Calculated properties

When RuRh (Pmma) is calculated with r2SCAN+rVV10, the volume is 13.5 Å³/atom. When Hf2ZrN (P63/mmc) is calculated with DFT-r2SCAN, the volume is 17.5 Å³/atom. When SrNiCuSi (R3m) is calculated with DFT-r2SCAN, the volume is 18.9 Å³/atom. When LaY2Cu2Al7 (R-3m) is calculated with DFT-r2SCAN, the volume is 18.9 Å³/atom. We ran MACE-MPA-0 (machine-learned potential) on WCo5 (Cmmm) (biaxially strained by +1.2% in the (001) plane) and found that its volume is 11.5 Å³/atom. When lead(II) chromate (P21/c) is calculated with vdW-DF3-opt2, the volume is 14.7 Å³/atom. When PbCrO4 (P21/c) is measured, the volume is 14.67 Å³/atom (diffraction). We ran DFT-r2SCAN on Ti12AlSn3 (Pmmm) and found that its volume is 17.9 Å³/atom. We ran DFT-r2SCAN on CoAuCuIn (P42/mmc) (remark: not the ground state; doubtful) and found that its volume is 14.7 Å³/atom.